r2SCAN+U predicts that Ti₄NdSr₃O₁₂ (space group Pm) has an energy above the convex hull of 0.0 meV per atom, a total DOS at the Fermi energy of 0.15 per eV per atom, a γ_band of 7.2 mJ/(mol K²), a mass density of 5.49 g/cm³ and a non-4f contribution to the total magnetic moment of 1 μB per formula unit.

PBEsol+DMFT gives Ti (space group Pm3̄n) a Sommerfeld parameter γ of 11.91 mJ/(mol K²). Measurements on Ti (P63/mmc) find a Sommerfeld coefficient of 3.34 mJ/(mol K²) (low-temperature calorimetry).

r2SCAN meta-GGA gives ZnRh₂Mg₈ (space group C2/m) an energy above the convex hull of 41 meV per atom, a cohesive energy of 2.63 eV/atom, a total DOS at the Fermi energy of 0.28 per eV per atom, a γ_band of 7.3 mJ/(mol K²) and a mass density of 3.86 g/cm³.

r2SCAN meta-GGA predicts that Rh₂Y₇Se₂ (space group Imm2) has an energy above the convex hull of 14 meV per atom, a cohesive energy of 5.17 eV/atom, a total DOS at the Fermi energy of 0.57 per eV per atom, a γ_band of 14.7 mJ/(mol K²) and a mass density of 5.92 g/cm³.

PBEsol+DMFT predicts that Zr3Rh2PdAl3 (space group P-62m) has a Sommerfeld parameter γ of 11.079 mJ/(mol K²).

r2SCAN meta-GGA gives NiBa₂Si₃ (space group P6̄2m) an energy above the convex hull of 2 meV per atom, a cohesive energy of 4.34 eV/atom, a total DOS at the Fermi energy of 0.43 per eV per atom, a γ_band of 6.06 mJ/(mol K²) and a mass density of 4.73 g/cm³.

r2SCAN meta-GGA predicts that AlIrV₂ (space group F4̄3m) has an energy above the convex hull of 22 meV per atom, a cohesive energy of 5.65 eV/atom, a total DOS at the Fermi energy of 0.54 per eV per atom, a γ_band of 5.12 mJ/(mol K²), a mass density of 9.66 g/cm³ and an energy of formation including the spin-orbit interaction of -0.636 eV/atom.

PBEsol+DMFT predicts that a thin film exposing the (001) face of Al₄NiSc₂Si₂ (film thickness ~9 Å, plane indexed on the ordered lattice) has a Sommerfeld parameter γ of 13.032 mJ/(mol K²).

r2SCAN meta-GGA gives amorphous Fe₀.₇₄Hf₀.₁₁B₀.₁₅ (remark: a learned potential made the glass) a vibrational entropy at 300 K of 3.32 k_B per atom and a zero-point energy per atom of 43.6 meV per atom.

r2SCAN+rVV10 gives SnPdRb₂Br₆ (space group Fm3̄m) an energy above the convex hull of 87 meV per atom, a cohesive energy of 3.02 eV/atom, a total DOS at the Fermi energy of 0.19 per eV per atom, a γ_band of 4.6 mJ/(mol K²), a mass density of 4.56 g/cm³ and an energy of formation including the spin-orbit interaction of -1.171 eV/atom.

r2SCAN meta-GGA predicts that OsNpSi (space group Pnma) has an energy above the convex hull of 0.0 meV per atom, a cohesive energy of 6.35 eV/atom, a total DOS at the Fermi energy of 0.64 per eV per atom, a γ_band of 4.50 mJ/(mol K²), a mass density of 14.13 g/cm³ and an energy of formation including the spin-orbit interaction of -0.634 eV/atom.

r2SCAN+U predicts that WBiO₄ (space group Cmcm) has an energy above the convex hull of 41 meV per atom, a total DOS at the Fermi energy of 0.08 per eV per atom, a γ_band of 1.14 mJ/(mol K²), a mass density of 9.20 g/cm³ and a N(EF) with SOC of 0.10 per eV per atom.

r2SCAN meta-GGA predicts that IrNi₂Sb (space group P4/mmm) has an energy above the convex hull of 112 meV per atom, a cohesive energy of 4.80 eV/atom, a total DOS at the Fermi energy of 0.49 per eV per atom, a γ_band of 4.60 mJ/(mol K²), a mass density of 13.13 g/cm³ and an energy of formation including the spin-orbit interaction of -0.047 eV/atom.

r2SCAN meta-GGA predicts that CaSrN₂ (space group C2/m) has a vib. entropy (50 K) of 6.8 J/(mol K), a vib. entropy (100 K) of 26.8 J/(mol K), a vib. entropy (200 K) of 68.0 J/(mol K), a vib. entropy (298 K) of 100.0 J/(mol K), a vib. entropy (600 K) of 162.8 J/(mol K) and a vib. entropy (1000 K) of 212.0 J/(mol K).

r2SCAN+U predicts that V₂O₃ (space group Iba2) has a constant-volume heat capacity at 50 K of 5.5 J/(mol K), a constant-volume heat capacity at 100 K of 25.5 J/(mol K), a constant-volume heat capacity at 200 K of 68.5 J/(mol K), a constant-volume heat capacity at 298 K of 92.5 J/(mol K), a constant-volume heat capacity at 600 K of 115.0 J/(mol K) and a constant-volume heat capacity at 1000 K of 121.0 J/(mol K). In the lab, V2O3 (R-3c) shows a heat capacity of 103.2 J/(mol K) (298.15 K, evaluated compilation).

r2SCAN meta-GGA predicts that Al₂Ta₂Ti₃ (space group R3̄m) has an energy above the convex hull of 78 meV per atom, a cohesive energy of 5.54 eV/atom, a total DOS at the Fermi energy of 0.85 per eV per atom, a γ_band of 14.07 mJ/(mol K²), a mass density of 7.81 g/cm³ and an energy of formation including the spin-orbit interaction of -0.233 eV/atom.

PET-MAD, harmonic, at constant volume, on a structure that the potential relaxed and DFT didn't predicts that Au₃YP₂ (space group C2/m) has a harmonic heat capacity at 298 K by a learned potential of 140.4 J/(mol K).

r2SCAN meta-GGA predicts that Ni₁₂Ca₂As₇ (space group P6̄) has an energy above the convex hull of 9 meV per atom, a cohesive energy of 4.30 eV/atom, a total DOS at the Fermi energy of 0.71 per eV per atom, a γ_band of 35.3 mJ/(mol K²) and a mass density of 7.59 g/cm³.

r2SCAN+rVV10 predicts that 1T-PtSe₂ has a constant-volume heat capacity at 50 K of 19.8 J/(mol K), a constant-volume heat capacity at 100 K of 47.1 J/(mol K), a constant-volume heat capacity at 200 K of 65.7 J/(mol K), a constant-volume heat capacity at 298 K of 70.5 J/(mol K), a constant-volume heat capacity at 600 K of 73.8 J/(mol K) and a constant-volume heat capacity at 1000 K of 74.4 J/(mol K).

PBEsol+DMFT gives CoFeTiSi (space group I4̄m2) a Sommerfeld parameter γ of 22.944 mJ/(mol K²).

PBEsol+DMFT gives Al₃Ni₃Co₂ (space group Amm2) (pressurized to 7.5 GPa) a Sommerfeld parameter γ of 39.368 mJ/(mol K²).

PBEsol+DMFT predicts that CuCo₂Ti₃ (space group P4/mmm) has a Sommerfeld parameter γ of 22.656 mJ/(mol K²).

DFT (PBEsol) predicts that Al₂GaIn₃P₆ (space group Pmm2) has a minimum optical phonon frequency ω_min at the Γ point (imaginary modes negative) of 55.90 cm⁻¹, a relative permittivity εr (electronic contribution, averaged over directions) of 10.04, an αV/3 (300 K) of 3.694 10⁻⁶/K, a Grüneisen coefficient at a temperature of 300 K of 0.526, a heat capacity at 300 K under constant pressure of 262.9 J/(mol K) and a standard entropy at 298.15 K of 335.5 J/(mol K).

r2SCAN+rVV10 predicts that Bi₄Ag₄Ca₃ (space group Immm) has an energy above the convex hull of 59 meV per atom, a cohesive energy of 3.15 eV/atom, a total DOS at the Fermi energy of 0.22 per eV per atom, a γ_band of 5.6 mJ/(mol K²), a mass density of 8.02 g/cm³ and an energy of formation including the spin-orbit interaction of -0.455 eV/atom.

r2SCAN, harmonic, at constant volume predicts that Au₆Cu₃₂La₁₈Ba₂Rb (space group R3̄m) has a harmonic phonon specific heat Cph at 298 K using the r2SCAN functional of 1434 J/(mol K).

r2SCAN meta-GGA predicts that CoCaOS (space group P6₃mc) has a vib. entropy (50 K) of 6.8 J/(mol K), a vib. entropy (100 K) of 26.8 J/(mol K), a vib. entropy (200 K) of 67.6 J/(mol K), a vib. entropy (298 K) of 99.6 J/(mol K), a vib. entropy (600 K) of 164.0 J/(mol K) and a vib. entropy (1000 K) of 213.6 J/(mol K).

r2SCAN meta-GGA gives DyPS₄ (space group I4₁/acd) a vib. entropy (50 K) of 19.2 J/(mol K), a vib. entropy (100 K) of 57.0 J/(mol K), a vib. entropy (200 K) of 122.4 J/(mol K), a vib. entropy (298 K) of 170.4 J/(mol K), a vib. entropy (600 K) of 266.4 J/(mol K) and a vib. entropy (1000 K) of 340.8 J/(mol K).

r2SCAN meta-GGA gives Pd₂Ir₃La (space group P6/mmm) an energy above the convex hull of 56 meV per atom, a cohesive energy of 6.02 eV/atom, a total DOS at the Fermi energy of 0.77 per eV per atom, a γ_band of 10.92 mJ/(mol K²), a mass density of 14.4 g/cm³ and an energy of formation including the spin-orbit interaction of -0.451 eV/atom.

r2SCAN meta-GGA predicts that SnPtS (space group Pca2₁) has a vib. entropy (50 K) of 8.7 J/(mol K), a vib. entropy (100 K) of 29.7 J/(mol K), a vib. entropy (200 K) of 67.5 J/(mol K), a vib. entropy (298 K) of 93.9 J/(mol K), a vib. entropy (600 K) of 144.0 J/(mol K) and a vib. entropy (1000 K) of 181.8 J/(mol K).

r2SCAN meta-GGA gives Ti₁₁Se₄ (space group C2/m) an energy above the convex hull of 1 meV per atom, a cohesive energy of 4.86 eV/atom, a total DOS at the Fermi energy of 0.56 per eV per atom, a γ_band of 19.7 mJ/(mol K²) and a mass density of 5.62 g/cm³.

r2SCAN meta-GGA gives Cu₂TlTe₂ (space group I4/mmm) an energy above the convex hull of 0.0 meV per atom, a cohesive energy of 3.08 eV/atom, a total DOS at the Fermi energy of 0.33 per eV per atom, a γ_band of 3.90 mJ/(mol K²), a mass density of 7.79 g/cm³ and an energy of formation including the spin-orbit interaction of -0.170 eV/atom. As measured, it has a formation enthalpy of -94.31 kJ/mol, or -0.1955 eV/atom (298 K, EMF of concentration cells).

r2SCAN meta-GGA gives Al₂NbZr (space group Pnma) an energy above the convex hull of 111 meV per atom, a cohesive energy of 5.22 eV/atom, a total DOS at the Fermi energy of 0.45 per eV per atom, a γ_band of 4.20 mJ/(mol K²) and a mass density of 5.37 g/cm³.